Within r2SCAN meta-GGA, CaPdCd in P-62m is found to have a cell volume per atom of 22.3 Å3/atom. orthorhombic Cs2As3 in Fmmm was studied in r2SCAN meta-GGA, where its cell volume per atom equals 40.5 Å3/atom. Within DFT (PBEsol), wurtzite CuCl in P63mc is found to have a cell volume per atom of 18.5 Å3/atom. As measured, it has a volume of 21.25 Å³/atom (diffraction). Within r²SCAN+rVV10, SnAsPS in Pmn21 is found to have a cell volume per atom of 23.0 Å3/atom. Within DFT (PBEsol), half-Heusler LuNiSb in F-43m is found to have a cell volume per atom of 19.7 Å3/atom. Experiment gives it a volume of 20.04 Å³/atom (diffraction). Within r2SCAN meta-GGA, cubic antiperovskite Na3OCl (+1.5% biaxial strain in the (001) plane) is found to have a cell volume per atom of 18.2 Å3/atom. Experimentally, unstrained Na3OCl (Pm-3m) has a volume of 18.18 Å³/atom (diffraction). Within r2SCAN meta-GGA, orthorhombic GaPH2Br2 in Imm2 is found to have a cell volume per atom of 22.9 Å3/atom. Within r²SCAN+rVV10, cubic BaF2 in Fm-3m is found to have a cell volume per atom of 19.5 Å3/atom. Experimentally, it has a volume of 19.86 Å³/atom (diffraction). Within r2SCAN meta-GGA, LiBrO3 in P63 is found to have a cell volume per atom of 12.8 Å3/atom. Within r2SCAN meta-GGA, hexagonal lanthanum monotelluride (LaTe) in P63/mmc is found to have a cell volume per atom of 35.0 Å3/atom. In experiments on LaTe (Fm-3m), the volume is 32.91 Å³/atom (diffraction). trigonal ScAlN2 in P3m1 was studied in DFT (PBEsol), where its cell volume per atom equals 12.2 Å3/atom. zinc-blende BP in F-43m (-1% uniaxial strain along [111]) was studied in DFT (PBEsol), where its cell volume per atom equals 11.5 Å3/atom. As measured, unstrained BP (F-43m) has a volume of 11.77 Å³/atom (diffraction).